Calculated properties

1. PtXeF6 in P-1: DFT-r2SCAN net magnetization 0.2 μB/atom
2. ordered Sn0.5Ge0.5S0.5Se0.5 in Pm, #6, freestanding sheet, 2-layer: rVV10 cleavage energy Ecl 0.5 J m⁻²
3. KS2Y in R-3m, #166: rVV10 direction-averaged hole mass mh (harmonic mean) 0.559 m_e
4. Al2As2InN in I-4m2, #119: DFT-HSE06 calculated minimum direct energy gap 0.332 eV
5. CrB-type NbB in Cmcm: DFT-PBEsol electrical resistivity at 300 K 9 μΩ·cm; vs lab value: resistivity 64.5 μΩ cm (293 K, compiled value from a 1956 measurement)
6. inverse perovskite InNTi3: DFT-PBE atomic volume 15 Å3/atom
7. CaCdN in P4/nmm, #129: r²SCAN+rVV10 E_f -0.6 eV atom⁻¹
8. GdPtZn2 in I4/mmm: DFT-r2SCAN net magnetization 0.0 μB/atom